Simulation summary

NbMo [No. 221], double counting: fixed, kelvin: 600 | PBEsol+DMFT at 600 K with a fixed double counting, paramagnetic | E_g (DMFT, paramagnetic) 0.0 eV | DMFT mass renormalization 1.08 | DMFT Sommerfeld coefficient C_el/T per formula unit 3.0 mJ/(mol K²) | largest long-time local moment (z component, paramagnetic DMFT) 0.10 μ_B | largest equal-time local moment along one axis in DMFT 1.75 μ_B [expt.: Nb0.5Mo0.5 (alloy, bcc, Im-3m): Sommerfeld coefficient 2.01 mJ/(mol K²)]
Sc4MgAg2Zn [No. 166] | r2SCAN | energy above the ground-state hull 17 meV per atom | cohesive energy (E_coh) 3.36 eV per atom | DOS at the Fermi level 0.78 per eV per atom | γ_band 14.72 mJ/(mol K²) | mass density 4.97 g/cm^3
CaMg14Co [No. 187] | r2SCAN | energy above the ground-state hull 108 meV per atom | cohesive energy (E_coh) 1.84 eV per atom | DOS at the Fermi level 0.42 per eV per atom | γ_band 15.8 mJ/(mol K²) | mass density 2.01 g/cm^3
Ba3In2O5Te [P4/mmm] | a learned potential, harmonic, at constant volume, without any electrons' part, on a structure that the potential relaxed and DFT didn't | harmonic vibrational heat capacity at T = 298 K using a machine-learning force field (MLFF) 241 J/(mol K)
Zr3NbIn2C2 [No. 156] | PBEsol+DMFT | Sommerfeld coefficient γ 7.080 mJ/(mol K²)
a-Zr0.89Hf0.11O2 | r²SCAN+rVV10 (remark: a learned potential made the glass) | vibrational entropy at 300 K 2.29 k_B per atom | zero-point vibrational energy (ZPVE) 67.8 meV per atom
NdScGe [No. 139] | r2SCAN | energy above the ground-state hull 0.0 meV per atom | DOS at the Fermi level 0.49 per eV per atom | γ_band 3.48 mJ/(mol K²) | mass density 5.84 g/cm^3 | total magnetic moment μ_tot excluding 4f electrons 1 μB per formula unit
ZnNiScO4 [C2/c] | r²SCAN+U | S_vib(50 K) 4.9 J/(mol K) | S_vib(100 K) 24.5 J/(mol K) | S_vib(200 K) 75.6 J/(mol K) | S_vib(298 K) 123.2 J/(mol K) | S_vib(600 K) 228.2 J/(mol K) | S_vib(1000 K) 313.6 J/(mol K)
nickel selenide (NiSe) [No. 166], in the NiTe lattice | PBEsol+DMFT | Sommerfeld coefficient γ 6.266 mJ/(mol K²)
Ca6Zn5In [No. 65] | r2SCAN | energy above the ground-state hull 41 meV per atom | cohesive energy (E_coh) 2.14 eV per atom | DOS at the Fermi level 0.60 per eV per atom | γ_band 16.8 mJ/(mol K²) | mass density 3.76 g/cm^3
MoZn3 [No. 25] | PBEsol+DMFT | Sommerfeld coefficient γ 4.132 mJ/(mol K²)
alpha-cadmium sulfate (CdSO4) | PBEsol | lowest zone-centre optic mode frequency (negative when imaginary) 62.58 cm^-1 | mean coefficient of linear thermal expansion at T = 300 K 8.853 ppm/°C | Grüneisen parameter at 300 K 0.635 | heat capacity at constant pressure (300 K) 102.54 J/(mol K) | entropy (298.15 K) 126.54 J/(mol K) [expt.: heat capacity 99.6 J/(mol K) (298.15 K, calorimetry), standard entropy 123 J/(mol K) (orthorhombic, 298 K)]